DFT results

rock-salt NaCl (space group Fm-3m), -1.5% uniaxial strain along [111] by PBE+D3 => energy relative to the unstrained cell 0.533 meV/atom, uniaxial stress, positive in tension -0.455 GPa
TiCu3Te2S2 (space group Cmm2) by DFT-PBEsol => ratio of the highest to the lowest resistivity by direction 5.92, phonon-limited resistivity at 300 K along the best direction 43.85 μΩ cm, resistivity at 300 K of a square wire 8 nm wide 49.2 μΩ cm, Drude lifetime of the electrons at 300 K 10.0 fs, plasma energy in PBEsol 2.24 eV, phonon-limited resistivity at 77 K by Ziman's formula 18.22 μΩ cm
Na6AuTe2F (space group Fm-3m) by DFT-PBE => theoretical least direct gap 1.92 eV
CsIn3O5 (space group P2/m) by DFT-r2SCAN => density 6.34 g/cm³, cohesive energy 4.16 eV/atom
Cs-Li-In-Bi compound Cs2LiInBi2 (space group Ibam) by r2SCAN+rVV10 => volume 38.1 Å³ per atom
manganese molybdenum oxide (Mn2MoO6) (space group P42/mnm) by r2SCAN+rVV10 => largest atomic moment 3.15 μB, magnetisation 0.00 T, lead of parallel spins over the best other order -26.3 meV per magnetic atom
silver chromium sulfide (AgCrS2) (space group R3m), (11-20) facet, d_slab = 7.1 Å by DFT-PBE => magnetic moment 0.75 μB per atom
Li-Rh compound LiRh3 (space group Imm2) by isotropic Eliashberg theory in PBEsol => superconducting temperature by isotropic Eliashberg theory 0.3 K
barium nitride (Ba2N) (space group R-3m) by r2SCAN+rVV10 => volume 34.7 Å³ per atom; vs measured: volume 35.03 Å³/atom (293 K, diffraction)
titanium tantalum boride (TiTaB2) (space group P4/mmm) by DFT-PBEsol => resistivity times mean free path, ρλ (mean over directions) 9.046 10⁻¹⁶ Ω m², resistivity times mean free path, ρλ (in the basal plane) 9.068 10⁻¹⁶ Ω m², resistivity times mean free path, ρλ (along c) 9.004 10⁻¹⁶ Ω m², Poisson's ratio (Hill average) 0.249, longitudinal speed of sound in a polycrystal 6.749 km/s, transverse speed of sound in a polycrystal 3.902 km/s
Cs-Au compound CsAu (space group Pm-3m), under uniaxial strain of -2.4% in the [001] direction by DFT-PBEsol => lowest optical phonon at the zone centre (negative if imaginary) 60.17 cm⁻¹
rubidium lithium oxide (RbLiO) (space group Pnma) by DFT-HSE06 => volume 17.0 Å³ per atom; vs measured: volume 17.11 Å³/atom (diffraction)